* ordered BaHf0.5Zr0.5N2 (space group P4mm), at 600 K: r2SCAN meta-GGA wavenumber below which vibrational modes carry 50% of the heat current 74 cm⁻¹, wavenumber below which vibrational modes carry 90% of the heat current 471 cm⁻¹
* RuGe (space group C2/m), -2% uniaxial strain along [001]: DFT (PBEsol) atomic volume 15.0 Å³/atom
* K2Cd2OSe2 (space group C2/m): MACE-MPA-0 (machine-learned potential) atomic volume 26.7 Å³/atom
* GeAsTe (space group Pnna), temperature: 600, bands: hse06, carriers: electrons, doping: 19: AMSET without the carriers' screening of phonons (r2SCAN's bands fitted to HSE06's, with spin-orbit coupling) μn at 600 K from AMSET 75 cm² V⁻¹ s⁻¹, AMSET electron mobility along the second-best axis at 600 K 96 cm² V⁻¹ s⁻¹, relative contribution of polar optical phonons to electron scattering in the pure crystal at 600 K 88 %, polar optical phonon scattering rate of electrons in the pure crystal at 600 K 54.4 per ps, electron mobility at n = 10¹⁹ cm⁻³ and 600 K (AMSET) 59 cm² V⁻¹ s⁻¹, AMSET n-type conductivity at 600 K for n = 10¹⁹ cm⁻³ 94 S/cm
* ScPtPdIn (space group F-43m): HSE06 hybrid DFT lowest zone-centre optic mode frequency (negative when imaginary) 79.10 cm⁻¹
* La2TiO5 (space group P2_1/m): r2SCAN+U mass density 5.36 g/cm^3 [experiment: La2TiO5 (Pnma): density 5500 kg/m³]
* hexagonal BaAg5(0001)/hexagonal Ru(0001) stack: r2SCAN+rVV10 work of separation (WoS) 2.74 J/m2, shortest interfacial contact distance 2.63 angstrom, work function of BaAg5 minus that of Ru -0.924 eV
* thulium bismuthide (space group Fm-3m): r2SCAN + spin-orbit coupling (remark: The undoped crystal's own electrons and holes change the coefficient by 10 μV/K or more up to 10²¹ per cm³ at 300 K, up to 10²¹ at 600 K and up to 10²¹ at 900 K, and the second set's often at heavier doping and lower temperature too. Those values, of which some even have their sign reversed, hang on the overlap, and on giving electrons and holes the same relaxation time. r2SCAN can close a real gap. In the DFT code and without spin-orbit coupling, HSE06 gives these bands no gap) number density of carriers of each sign without doping at 300 K 6.4e+20 cm⁻³, number density of carriers of each sign without doping at 600 K 6.6e+20 cm⁻³, number density of carriers of each sign without doping at 900 K 6.9e+20 cm⁻³
* LaPdSb (space group P63/mmc), electrons: r2SCAN + spin-orbit coupling (remark: The undoped crystal's own electrons and holes change the coefficient by 10 μV/K or more up to 10²¹ per cm³ at 300 K, up to 10²¹ at 600 K and up to 10²¹ at 900 K, and the second set's often at heavier doping and lower temperature too. Those values, of which some even have their sign reversed, hang on the overlap, and on giving electrons and holes the same relaxation time) maximum S²σ/τ at 300 K 26 ×10¹⁰ W/(m K² s), maximum S²σ/τ at 600 K 33 ×10¹⁰ W/(m K² s), maximum S²σ/τ at 900 K 25 ×10¹⁰ W/(m K² s)
* Y6Rh5Pd (space group Cmmm): r2SCAN meta-GGA ħω_p (intraband, unscreened) 4.08 eV, minimum unscreened plasma energy over polarizations 3.77 eV, energy of the lowest plasmon mode 11.30 eV, plasmonic FOM (−Re ε/Im ε) at 633 nm 0.60, fraction of incident sunlight absorbed by an opaque specimen 40 %, luminous transmittance of a 10 nm thick film 47 %
* Ba3Te2S (space group Immm): r2SCAN+rVV10 and r2SCAN position of the strongest infrared absorption band 153 cm⁻¹, intensity of the strongest IR band 303 km/mol, ΣI_IR 1364 km/mol, wavenumber of the highest-lying longitudinal polar phonon 209 cm⁻¹
* trimethylamine borane (space group R3m): r2SCAN+rVV10 C–H nearest-neighbor distance 1.09 angstrom, H–B nearest-neighbor distance 1.22 angstrom, C–N nearest-neighbor distance 1.48 angstrom
* livingstonite HgSb4S8: r2SCAN+rVV10 average electron effective mass 0.43 m0
* Co4Rh5 (space group I4/mmm): r2SCAN meta-GGA ωp 5.69 eV, √⟨v_F²⟩ 4.43 ×10⁵ m/s, product of resistivity and mean free path 7.74 ×10⁻¹⁶ Ω m², ωp,min 5.42 eV, max. plasma freq. 6.19 eV, ρ × λ (best axis) 6.33 ×10⁻¹⁶ Ω m²
* Na2Y2UTe6 (space group C2/m): r2SCAN+rVV10 net magnetic moment μ 0.00 Bohr magnetons per atom
* CaRh4In6 (space group I-42m): r2SCAN meta-GGA ΔEf -0.45 eV atom⁻¹
* ZrMoSi6 (space group P4/mmm): BEEF-vdW calculated VBM–CBM gap 0.00 eV
* Y2IrPd (space group Fm-3m): r2SCAN meta-GGA R at λ = 450 nm 37 %, R at λ = 550 nm 52 %, R at λ = 633 nm 60 %, R at λ = 650 nm 60 %
* Al2Si2O7 (space group C2/c): r2SCAN meta-GGA Al rms displacement from equilibrium along a, ⟨u_a²⟩^(1/2), at 298 K 0.064 angstrom, b-axis RMS displacement of Al at 298 K 0.057 angstrom, rms vibrational amplitude of aluminum in the c direction at 298 K 0.060 angstrom, Si rms displacement from equilibrium along a, ⟨u_a²⟩^(1/2), at 298 K 0.060 angstrom, b-axis RMS displacement of Si at 298 K 0.060 angstrom, rms vibrational amplitude of silicon in the c direction at 298 K 0.054 angstrom
* NiP2Se7 (space group P-1): r2SCAN+rVV10 mass density 4.27 g/cm^3, energy relative to competing phases 47 meV/atom, cohesive energy per atom 3.20 eV atom⁻¹
* CsTlGa2Br8 (space group R-3): r2SCAN+rVV10 atomic volume 35.0 Å³/atom
* FeCo3PtNi3 (space group R-3m), aluminum substituting for iron (Al_Fe), 1 in 4: DFT (PBEsol) substitution energy -1.33 eV
* SbO2 (space group Pna21), holes: HSE06 + spin-orbit coupling thermopower at 300 K for a doping level of 1e+18 cm⁻³ 621 μV K⁻¹, thermopower at 300 K for a doping level of 1e+19 cm⁻³ 424 μV K⁻¹, thermopower at 300 K for a doping level of 1e+20 cm⁻³ 234 μV K⁻¹, thermopower at 300 K for a doping level of 1e+21 cm⁻³ 93 μV K⁻¹
* HfNbNiSi2 (space group C2/m): r2SCAN meta-GGA modulus of elasticity in shear 107 GPa, tensile modulus 271 GPa, Poisson's ratio ν 0.27, mass density 8.67 g/cm^3, hydrostatic bulk modulus 193 GPa, universal anisotropy 0.23
* Rb4Hg3Cl10 (space group I4/mmm): r2SCAN+rVV10 energy above the ground-state hull 32 meV/atom, cohesive energy per atom 2.64 eV atom⁻¹, mass density 4.25 g/cm^3, formation enthalpy with spin-orbit coupling -1.534 eV atom⁻¹
* Sn3TaSe2 (space group P6_3/mmc): r2SCAN, for the best-conducting or the mean polarisation (remark: above a zero of ε1 at 4.31 eV that is too damped to count) lowest plasmon energy (best-conducting or mean polarization) 16.67 eV
* Al4B6O15 (space group R3), small hole polaron: r2SCAN meta-GGA E_trap 0.89 eV, energy level above the valence band maximum 2.21 eV, lattice distortion energy 1.32 eV
* Ca3Au4Ga7 (space group C2/m): r2SCAN meta-GGA ΔEf -0.58 eV atom⁻¹
* (HPOCl3)(AsF6) (space group Pnma): r2SCAN+rVV10 number of electrons in occupied 2p states per F atom 5.6, occupied F 2p band center relative to the valence band maximum -2.21 eV
* ZnCrSiO5 (space group P-1): r2SCAN+U modulus of elasticity in shear 71.2 GPa, tensile modulus 182 GPa, Poisson's ratio ν 0.28, mass density 4.39 g/cm^3, hydrostatic bulk modulus 127 GPa, universal anisotropy 1.4
* MgAu2F8 (space group P2_1/c), negative charge carriers (e⁻): r2SCAN + spin-orbit coupling maximum S²σ/τ at 300 K 21 ×10¹⁰ W/(m K² s), maximum S²σ/τ at 600 K 33 ×10¹⁰ W/(m K² s), maximum S²σ/τ at 900 K 35 ×10¹⁰ W/(m K² s)
* rhombohedral indium(III) oxide, -0.75% biaxial strain in the (11-20) plane: DFT (PBEsol) atomic volume 12.6 Å³/atom [experiment: unstrained In2O3 (R-3c): volume 12.61 Å³/atom (diffraction)]